DFT results

Experimentally, Tl2Ba2CaCu2O8 (I4/mmm) has a Debye temperature of 254 K (Tl-2212, polycrystal, calorimetric, low-temperature limit, low-temperature specific heat). r2SCAN gives Tl-2212 (Tl<sub>2</sub>Ba<sub>2</sub>CaCu<sub>2</sub>O<sub>8</sub>) a bulk-to-shear modulus ratio of 1.89, a longitudinal elastic wave velocity (v<sub>l</sub>) of 4.67 km s⁻¹, a transverse wave speed c<sub>T</sub> of 2.60 km s⁻¹, an average elastic wave velocity v<sub>m</sub> of 2.90 km s⁻¹, a Debye temperature of 351 K and a minimum lattice thermal conductivity of 0.91 W/m-K.

r²SCAN + spin-orbit coupling predicts that YCuPb [P6<sub>3</sub>mc, no. 186] (remark: The undoped crystal's own electrons and holes change the coefficient by 10 μV/K or more up to 10²⁰ per cm³ at 300 K, up to 10²⁰ at 600 K and up to 10²¹ at 900 K, and the second set's often at heavier doping and lower temperature too. Those values, of which some even have their sign reversed, hang on the overlap, and on giving electrons and holes the same relaxation time. r2SCAN can close a real gap. HSE06 gives these bands no gap) has a Seebeck coefficient along a at zero doping and T = 300 K of -16 uV/K, a Seebeck coefficient along a at zero doping and T = 600 K of -28 uV/K, a Seebeck coefficient along a at zero doping and T = 900 K of -34 uV/K, an intrinsic Seebeck coefficient along the c axis at 300 K of -22 uV/K, an intrinsic Seebeck coefficient along the c axis at 600 K of -37 uV/K and an intrinsic Seebeck coefficient along the c axis at 900 K of -41 uV/K.

r2SCAN gives NaCeO(AsO4) [C2/c] an E<sub>hull</sub> of 38 meV/atom, a cohesive energy per atom of 5.16 eV per atom and a volumetric mass density of 4.31 g cm⁻³.

Measurements on LiAsF6 (R-3) find a highest zone-centre phonon of 712 cm⁻¹ (powder, infrared absorption). r2SCAN gives LiAsF6 [R-3] (remark: without LO-TO splitting) a highest phonon wavenumber at q = 0 (without LO–TO splitting) of 685 cm^-1.